Ba1 Bi1 O6 Pt1 in P312, +0.5% [11-20] uniaxial strain; HSE06 hybrid DFT; calculated band gap 0.0 eV
Li2 O11 Ta4 in R-3c; DD-r2SCANH with spin-orbit coupling; calculated band gap 5.6 eV
cubic spinel Cd₂GeO₄; HSE06 hybrid DFT; calculated band gap 2.3 eV; vs experiment: Cd2GeO4 (Pnma): optical gap = 3.15 eV (taken as an indirect transition, at an unstated temperature, from photoelectrolysis spectra)
Br1 Gd1 H1 I1 in P6₃mc; HSE06 hybrid DFT; calculated band gap 4.1 eV
C₈H₁₈N₂Te₄ in C2/m, at 0.5 GPa; r2SCAN+D3(BJ); calculated band gap 0.7 eV
Ca1 Se2 Sn1 in R-3m; r2SCAN+rVV10; calculated band gap 1.2 eV
Fe6 Ga1 Ge3 Ir2 in P-6m2; r2SCAN meta-GGA; calculated band gap 0.0 eV
Cs2 H5 Mg1 Rb1 in Immm; HSE06 hybrid DFT; calculated band gap 3.1 eV
orthorhombic MgSiN2 in Pna21; GW (G0W0 from r2SCAN); calculated band gap 6.3 eV; vs experiment: band gap = 5.6 eV (wurtzite-type superstructure, orthorhombic, powder, X-ray absorption and emission spectroscopy)
Lu1 Mn2 Si2 in I4/mmm; vdW-DF2; calculated band gap 0.0 eV
Fe1 O6 Sb2 Sr1 in R3; HSE12s; calculated band gap 1.7 eV
AgVI3 in R-3; HSE06 hybrid DFT; calculated band gap 3.3 eV
As7 F48 N8 O16 Tc1 in P1; HSE06 hybrid DFT; calculated band gap 2.2 eV
Mg2SBr2 in R-3m; HSE06 hybrid DFT; calculated band gap 5.0 eV
Ca4 Ni1 O6 in R-3c; HSE06 hybrid DFT; calculated band gap 3.0 eV
Nb2 Sr1 in Fd-3m; r2SCAN meta-GGA; calculated band gap 0.0 eV
NdMoBO6 in P21/c; HSE06 hybrid DFT (remark: 4f levels left out); calculated band gap 5.0 eV
La2 O6 Sn1 Sr1 in R-3, fixed CaLa₂SnO₆ cell; evGW0@r2SCAN; calculated band gap 6.7 eV
GdScCu2O2Te2 in P4mm; DFT (PBEsol); calculated band gap 0.5 eV
Cl6 Cs3 Tl1 in P2₁/c; HSE06 hybrid DFT; calculated band gap 3.9 eV
Cl2 H5 N1 in Imm2, +3.6% [010]/[001] shear strain; HSE06+D3; calculated band gap 6.8 eV
F3 K1 Rb1 in Imma; HSE06 hybrid DFT; calculated band gap 2.8 eV
Fe1 H6 Ni1 Pa1 in P-6m2; HSE06 hybrid DFT; calculated band gap 0.0 eV
Br5 K1 Pb2 in I4/mcm; HSE06 hybrid DFT; calculated band gap 3.8 eV; vs experiment: Br5 K1 Pb2 (monoclinic, P21/c): band gap = 4.12 eV